Compound & Symmetry & Case & Method & Result & lab value \\
\hline
trigonal AsHgSb & P3m1, trigonal & +1% (0001) biaxial strain & hybrid DFT (HSE06) & theoretical band gap 0.00 eV & - \\
CaNi2Ge & P63/mmc & - & DFT (r2SCAN) & ρ × λ (worst axis) 34.3 ×10⁻¹⁶ Ω m² & - \\
wurtzite BeO & - & +2% biaxial strain in (10$\bar{1}$0), no Poisson relaxation & hybrid DFT (HSE06) & theoretical band gap 9.11 eV & unstrained BeO (wurtzite, P63mc): band gap = 10.6 eV \\
orthorhombic BaPd(010)/orthorhombic PtSi(011) stack & - & - & r²SCAN+rVV10 & work of separation 1.93 J m-2; shortest interatomic distance across the interface 2.33 angstrom; contact potential -2.90 eV & - \\
CoMnIn2O6 & Pm & - & r²SCAN+U & bulk elastic modulus 183 GPa & - \\
CaZrAs2 & R-3m & - & DFT (r2SCAN) & spectral position of the reflectivity minimum 460 nm; minimum reflectance of the dip 27 % & - \\
orthorhombic AlN$_{3}$Sc$_{4}$ & Cmcm, orthorhombic & - & DFT (r2SCAN) & bulk elastic modulus 149 GPa & - \\
triclinic C$_{16}$H$_{11}$NO$_{2}$ & P$\bar{1}$, triclinic & - & r²SCAN+rVV10 & conduction-band effective mass at 7° from [111] 2.2 m0; conduction-band effective mass at 19° from [1$\bar{1}$0] 4.5 m0; conduction-band effective mass at 4° from [11$\bar{1}$] 5.2 m0 & - \\